magnesium metaniobate (space group #14) by DFT-r2SCAN → E_f -2.9 eV per atom; vs experimental value: MgNb2O6 (Pbcn): formation enthalpy = -2576 kJ/mol (powder, DSC heat of reaction of MgO with Nb2O5)
CrI6Nb (space group #162) by DFT-r2SCAN → E_f -0.6 eV per atom
AlB2-type niobium diboride by vdW-DF2 → E_f -0.5 eV per atom; vs experimental value: formation enthalpy = -59 kcal/mol, or -0.853 eV/atom (298 K)
LuScO3 (space group P63/mmc) by DFT-r2SCAN → E_f -3.8 eV per atom
Ag2KS4Sb (space group #121) by RPBE → E_f -0.4 eV per atom
D022 tantalum trialuminide by DFT-r2SCAN → E_f -0.4 eV per atom; vs experimental value: formation enthalpy = -95.3 kJ/mol (298 K, Knudsen effusion mass spectrometry)
Ga5Pd2Sr (space group #71) by DFT-r2SCAN → E_f -0.6 eV per atom
C28H20CoN8O12 (space group C2) by r2SCAN+rVV10 → E_f -0.2 eV per atom
CuIrLa2Mg4 (space group #38) by DFT-r2SCAN → E_f -0.3 eV per atom
C3Ge5 (space group #160) by mBEEF (remark: doubtful: it includes the strain energy of another functional's geometry) → E_f 0.5 eV per atom
Li2Mn2NiO8Ti (space group #12) by r2SCAN+U → E_f -2.2 eV per atom
AlH6LiOs (space group #146) by DFT-HSE06 → E_f -0.3 eV per atom
Mg3Ni2Y (space group #191) by r2SCAN-L → E_f -0.1 eV per atom
Ag2HgSSe3Si (space group #8) by DFT-r2SCAN → E_f -0.3 eV per atom
CuHf2Si (space group #11) by DFT-r2SCAN → E_f -0.6 eV per atom
Al2CoCuIr2V2 (space group #115) by DFT-r2SCAN → E_f -0.6 eV per atom